nickel chromate (NiCrO$_4$) (Cmcm) | r2SCAN+U | volume at 300 K: 11.69 Å³/atom | density at 300 K: 4.14 g/cm³ | static bulk modulus: 79 GPa | bulk modulus at 0 K: 77 GPa [observed: volume = 11.57 Å³/atom (diffraction)]